First-principles data

When a-Sb49Ge19Te32 is calculated with r2SCAN+rVV10 (remark: a learned potential made the glass), the vibrational contribution to the entropy at 300 K is 5.68 k_B per atom and the ZPE is 19.5 meV per atom.
When Cr5Ge3 in I4/mcm is calculated with r2SCAN meta-GGA, the molar heat capacity at constant volume at 50 K is 53.6 J/(mol K), the molar heat capacity at constant volume at 100 K is 126.4 J/(mol K), the molar heat capacity at constant volume at 200 K is 175.2 J/(mol K), the molar heat capacity at constant volume at 298 K is 188.0 J/(mol K), the molar heat capacity at constant volume at 600 K is 196.8 J/(mol K) and the molar heat capacity at constant volume at 1000 K is 198.4 J/(mol K).
We ran DFT (PBEsol) on tetragonal AsNb in I41md and found that its average linear CTE at 300 K is 6.094 ppm/°C, its mean Gruneisen parameter ⟨γ⟩ (300 K) is 1.467, its heat capacity at constant pressure (300 K) is 45.96 J/(mol K) and its 298.15 K entropy is 54.08 J/(mol K). Experimentally, it has a heat capacity of 46.08 J/(mol K) (Weyl semimetal phase, single crystal, 300 K, thermal relaxation calorimetry).
When CuHg2AlS4 in I-4 is calculated with PET-OMAD-S (machine-learned potential), the frequency of the lowest Γ-point optical mode (negative values denote imaginary frequencies) is 36.26 cm^-1, the average linear CTE at 300 K is 4.580 ppm/°C, the mean Gruneisen parameter ⟨γ⟩ (300 K) is 0.550, the heat capacity at constant pressure (300 K) is 181.52 J/(mol K) and the 298.15 K entropy is 282.48 J/(mol K).
When monoclinic ordered SrPt3Ge0.5Si0.5 in C2/m is calculated with r2SCAN meta-GGA, the energy above the ground-state hull is 64 meV per atom, the cohesive energy Ec is 5.44 eV/atom, the Fermi-level density of states is 0.27 per eV per atom, the unrenormalised electronic heat capacity coefficient is 3.20 mJ/(mol K²), the crystal density is 11.71 g/cm3 and the DFT+SOC formation energy is -0.775 eV/atom.
We ran PBEsol+DMFT on tetragonal CoRh in I41/amd and found that its Sommerfeld coefficient γ is 20.12 mJ/(mol K²).
We ran PBEsol+DMFT on tetragonal ordered BaTa0.5Nb0.5O3 in P4/mmm and found that its Sommerfeld coefficient γ is 5.095 mJ/(mol K²).
When orthorhombic AsP2Zr4 in Cmcm is calculated with r2SCAN meta-GGA, the energy above the ground-state hull is 100 meV per atom, the cohesive energy Ec is 5.91 eV/atom, the Fermi-level density of states is 0.58 per eV per atom, the unrenormalised electronic heat capacity coefficient is 9.52 mJ/(mol K²) and the crystal density is 6.01 g/cm3.